Computed values

* RbMgP (P4/nmm, no. 129): r²SCAN+rVV10 magnetic moment 0.00 Bohr magnetons per atom
* PdTa2S6 (C2/m, no. 12): GGA-PBEsol magnetic moment 0.00 Bohr magnetons per atom
* RaAgO2 (P4/mmm, no. 123): r²SCAN+rVV10 magnetic moment 0.00 Bohr magnetons per atom
* KPt3Si (P4mm, no. 99): r²SCAN magnetic moment 0.00 Bohr magnetons per atom
* Mn2SiO4 (Fd-3m): r²SCAN+U magnetic moment 0.00 Bohr magnetons per atom
* L10 NiFe (P4/mmm, no. 123): GGA-PBEsol magnetic moment 1.58 Bohr magnetons per atom [experiment: Fe0.5Ni0.5 (alloy, Fm-3m): saturation moment per atom 1.65 μB (magnetisation)]
* CeRhSn (P-62m): r²SCAN (remark: the magnetic order is undecided) magnetic moment 0.00 Bohr magnetons per atom
* Sr2UN3Br (P63/mmc, no. 194): r²SCAN magnetic moment 0.00 Bohr magnetons per atom
* SrRhSi (P4/nmm, no. 129): r²SCAN+rVV10 magnetic moment 0.00 Bohr magnetons per atom
* Sr4MnO5 (Pmn21, no. 31): r²SCAN+U magnetic moment 0.00 Bohr magnetons per atom
* TaNbC (P3m1, no. 156): r²SCAN magnetic moment 0.00 Bohr magnetons per atom
* NiOs2O6 (R3, no. 146): r²SCAN+U magnetic moment 0.22 Bohr magnetons per atom
* Li2BaSn2N4 (C2/m, no. 12): r²SCAN magnetic moment 0.00 Bohr magnetons per atom
* Ba3VN3 (P63/m, no. 176): r²SCAN magnetic moment 0.15 Bohr magnetons per atom
* CaSiN2 (P212121, no. 19): GGA-PBEsol magnetic moment 0.00 Bohr magnetons per atom
* SiH2Se (Cm, no. 8): r²SCAN+D4 magnetic moment 0.00 Bohr magnetons per atom
* Bi2ZrS4 (R-3m, no. 166): r²SCAN+rVV10 magnetic moment 0.00 Bohr magnetons per atom
* Ba2ScPaO6 (I4/m): r²SCAN magnetic moment 0.00 Bohr magnetons per atom
* L10 CoPt (P4/mmm, no. 123): r²SCAN magnetic moment 1.22 Bohr magnetons per atom [experiment: net moment 1.2 μB/atom]
* K2Ag2Ca3Br10 (C2/m): r²SCAN+rVV10 magnetic moment 0.00 Bohr magnetons per atom
* MgGe(BO3)2 (R-3, no. 148): HSE06 magnetic moment 0.00 Bohr magnetons per atom
* Rb2NbClF6 (Fmm2, no. 42): r²SCAN+rVV10 magnetic moment 0.00 Bohr magnetons per atom
* Al4Sb2O9 (R-3, no. 148): r²SCAN magnetic moment 0.00 Bohr magnetons per atom
* EuZnPBr (R-3m, no. 166): r²SCAN+rVV10 (remark: the magnetic order is undecided) magnetic moment 1.75 Bohr magnetons per atom